| crystal | symmetry | case | theory | result |
|---|---|---|---|---|
| GaTiCl$_6$ | R3 | atomically thin sheet, thickness of 2 layers | rVV10 | energy of cleavage 0.25 J m⁻² |
| AgCaSeF | P4/nmm | - | r2SCAN meta-GGA | magnetization M 0.00 Bohr magnetons per atom |
| 4H-strontium manganese trioxide | - | - | a Pourbaix diagram (r2SCAN+rVV10, with tabulated energies of ions and oxides) | maximum fraction of atoms other than O and H dissolved or released as gas at pH 14 between 0.6 and 1.5 V 100 %; volume ratio of oxygen-containing solid products to the parent phase at its least stable potential between 0.6 and 1.5 V at pH 14 0.0; maximum aqueous decomposition free energy ΔG$_{pbx}$ between 0.6 and 1.5 V at pH 14 0.12 eV atom⁻¹ |
| Sb2O3 | Pccn | - | r2SCAN, averaged at 300 K | avg. m$_h$* 1.26 m_e |
| WTiC | R3m | - | GGA-PBEsol | D(E) averaged from about 0.2 eV below to about 0.2 eV above E$_F$ 0.686 states/eV per atom; mean carrier speed at the Fermi energy 2.684 10⁵ m/s; free-carrier plasma energy averaged over all directions 3.228 eV; unscreened plasma energy in the basal plane 3.134 eV; bare c-axis plasma frequency ω$_p$,c 3.407 eV; ⟨ρλ⟩ (orientational average) 13.19 10⁻¹⁶ Ω m² |
| B2AsSb | P-4m2 | at 12 GPa | r2SCAN meta-GGA | calculated lowest direct bandgap 0.927 eV |
| Mo$_2$WB$_2$ | P4/mbm | - | r2SCAN meta-GGA | mean atomic volume 11.4 Å3/atom |
| BeCu$_2$BS$_4$ | I$\bar{4}$ | - | GGA-PBE | calculated density 3.75 g/cm3; energy relative to competing phases 4 meV atom⁻¹; cohesive energy per atom 4.15 eV atom⁻¹; Fermi-level density of states 0.76 per eV per atom |